Simulation summary

## ordered Cs$_{0.5}$Rb$_{0.5}$Bi (P2$_1$2$_1$2$_1$, no. 19)
r2SCAN results
heat of formation: -0.51 eV/atom

## K$_3$PO$_4$·7H$_2$O (P2$_1$, no. 4)
HSE06 results
computed min. direct gap: 6.30 eV
computed band-gap energy (incl. SOC): 6.30 eV

## ordered Mg$_{0.25}$Cd$_{0.5}$Hg$_{0.25}$S (I$\bar{4}$2m, no. 121), +1% biaxial strain in the (001) plane
PBEsol results
remark: without LO-TO splitting
highest-frequency Γ mode without LO–TO splitting: 336 cm-1

## spinel CdDy$_2$S$_4$
r2SCAN+rVV10 results
5d-projected electron count per Dy site in the occupied bands: 1.8
4d-projected electron count per Cd site in the occupied bands: 10
occupied Cd 4d band center relative to the valence band maximum: -7.54 eV
3p-projected electron count per S site in the occupied bands: 4.9
occupied S 3p band center relative to the valence band maximum: -1.72 eV

## CeSrN$_2$ (R$\bar{3}$m, no. 166)
r2SCAN results
average volume per atom: 17.1 A^3/atom
expt.: volume = 17.00 Å³/atom (diffraction)

## Ir$_9$Ru$_2$Fe (P4/mmm, no. 123)
r2SCAN results
DOS(E$_F$): 0.75 per eV per atom

## C14H11ClF3N (P-1)
HSE06 results
computed E$_g$: 2.90 eV

## HfAs$_2$ (P4/nmm, no. 129)
r2SCAN results
ρλ along the worst axis: 40.0 ×10⁻¹⁶ Ω m²

## RbGeIO$_6$ (P312, no. 149), at 300 K
r2SCAN results
lattice heat conductivity: 6.2 W/m-K
κ$_{lat}$ without phonon-isotope scattering: 6.3 W/m-K
lattice thermal conductivity including grain-boundary scattering (100 nm grains): 4.8 W/m-K
lattice thermal diffusivity: 3.2 mm²/s
heat capacity at constant volume (C$_v$): 1.92 MJ/(m³ K)
anharmonic phonon linewidth as a percentage of phonon frequency (weighted by heat capacity): 1.3

## TlTi$_2$C (P6$_3$/mmc, no. 194)
HSE06 + spin-orbit coupling results
undoped conductivity σ along lattice vector a divided by scattering time τ at 300 K: 440 ×10¹⁸ per Ω m s
undoped conductivity σ along lattice vector a divided by scattering time τ at 600 K: 440 ×10¹⁸ per Ω m s
undoped conductivity σ along lattice vector a divided by scattering time τ at 900 K: 440 ×10¹⁸ per Ω m s
undoped electrical conductivity over relaxation time along the c axis at 300 K: 69 ×10¹⁸ per Ω m s
undoped electrical conductivity over relaxation time along the c axis at 600 K: 69 ×10¹⁸ per Ω m s
undoped electrical conductivity over relaxation time along the c axis at 900 K: 70 ×10¹⁸ per Ω m s

## SnMgPr (Pnma, no. 62)
r2SCAN results
compression modulus: 57 GPa

## Ga$_4$Ti$_2$Zr (I4/mmm, no. 139)
r2SCAN results
bulk resistivity at room temperature: 35.0 micro-ohm cm